Simulation summary

When In2GaP2Sb in I-4m2, no. 119 (under 0.5 GPa) is calculated with r2SCAN meta-GGA, the volume is 26.4 Å3/atom.
When Ba3Ta2Se9 in P21/c is calculated with RPBE (remark: it relaxed far from the starting structure), the volume is 33.4 Å3/atom. Experimentally, it has a volume of 28.37 Å³/atom (273 K, diffraction).
When In2AlP2As in P3m1 (-3% biaxial strain in the (0001) plane) is calculated with GGA-PBEsol, the volume is 23.5 Å3/atom.
When Ca2Zn2GeSn in P-6m2, no. 187 is calculated with optB88-vdW, the volume is 23.7 Å3/atom.
We ran r2SCAN meta-GGA on WAl in P4/nmm, no. 129 and found that its volume is 15.3 Å3/atom.
We ran r2SCAN meta-GGA on SrLa2ZrO6 in R3, no. 146 and found that its volume is 16.0 Å3/atom.
When Mn2FeIr in Fm-3m, no. 225 is calculated with MACE-MPA-0 (machine-learned potential), the volume is 13.0 Å3/atom.
When Na3CrBr6 in P-31c, no. 163 is calculated with r2SCAN meta-GGA, the volume is 28.7 Å3/atom.
We ran r2SCAN meta-GGA on Sm4Si2O7Se3 in I41/amd, no. 141 and found that its volume is 16.0 Å3/atom.
We ran r2SCAN meta-GGA on MgRh2Al2 in P4/mbm, no. 127 and found that its volume is 14.7 Å3/atom.
When C12O12Ru4S4 in I-43m, no. 217 (under 1.5 GPa) is calculated with r2SCAN+rVV10, the volume is 14.5 Å3/atom.
We ran GGA-PBEsol on Nb2Pd in I4/mcm, no. 140 ((001) biaxial strain, ε = -1.6%) and found that its volume is 16.7 Å3/atom.
We ran r2SCAN meta-GGA on La3YO8 in Cm and found that its volume is 14.8 Å3/atom.
When Hg4SrAs2 in R-3m (-2.4% uniaxial strain along [11-20]) is calculated with GGA-PBEsol, the volume is 24.4 Å3/atom.
We ran r2SCAN meta-GGA on Li5NbO5 in C2/m, no. 12 and found that its volume is 9.7 Å3/atom.
When Mn2CoN in P-6m2, no. 187 is calculated with SevenNet-0 (machine-learned potential), the volume is 10.2 Å3/atom.
When Sc4MgRh5 in P4/mmm, no. 123 is calculated with r2SCAN meta-GGA, the volume is 16.2 Å3/atom.
We ran r2SCAN+U on Sr2ScWO6 in P-1 and found that its volume is 13.0 Å3/atom.
When Pb2HgSnTeSe3 in Pm, no. 6 (under 3 GPa) is calculated with GGA-PBEsol, the volume is 26.2 Å3/atom.
When fluorite-type platinum dialuminide is calculated with SCAN+rVV10, the volume is 16.7 Å3/atom. In the lab, PtAl2 (Fm-3m) shows a volume of 17.20 Å³/atom (diffraction).
When Hf4N4At3Br in Fmm2, no. 42 is calculated with vdW-DF2, the volume is 26.4 Å3/atom.
When LaAuZn2Si in Imm2, no. 44 (uniaxial strain ∥ [100]: -1.2%) is calculated with r2SCAN meta-GGA, the volume is 19.3 Å3/atom.
When cubic copper nitride is calculated with SOGGA11, the volume is 14.2 Å3/atom. Experiment gives it a volume of 13.87 Å³/atom (diffraction).
When Li4AgAu3S4 in C2/m, no. 12 is calculated with r2SCAN meta-GGA, the volume is 19.1 Å3/atom.
When CeOBr in P4/nmm, no. 129 is calculated with r2SCAN+rVV10, the volume is 20.7 Å3/atom.
We ran GFN1-xTB (tight binding) on NbW3SSe7 in P3m1, no. 156 (under 3 GPa) and found that its volume is 17.5 Å3/atom.
We ran r2SCAN meta-GGA on ZrCo2Ag in P-1, no. 2 and found that its volume is 14.9 Å3/atom.
We ran GGA-PBEsol on MnCo3 in P4/mmm and found that its volume is 10.9 Å3/atom.
We ran SevenNet-0 (machine-learned potential) on AuInSSe in I212121 and found that its volume is 26.5 Å3/atom.
We ran PET-MAD-S 1.6 (machine-learned potential) on La2Ru2GeSi in P4mm and found that its volume is 21.8 Å3/atom.
We ran MACE-MPA-0 (machine-learned potential) on MgZn2Se3 in P-3m1, no. 164 and found that its volume is 19.8 Å3/atom.
When L12 ZrPt3 in Pm-3m, no. 221 is calculated with MACE-MPA-0 (machine-learned potential), the volume is 16.6 Å3/atom. In the lab, it shows a volume of 15.88 Å³/atom (diffraction).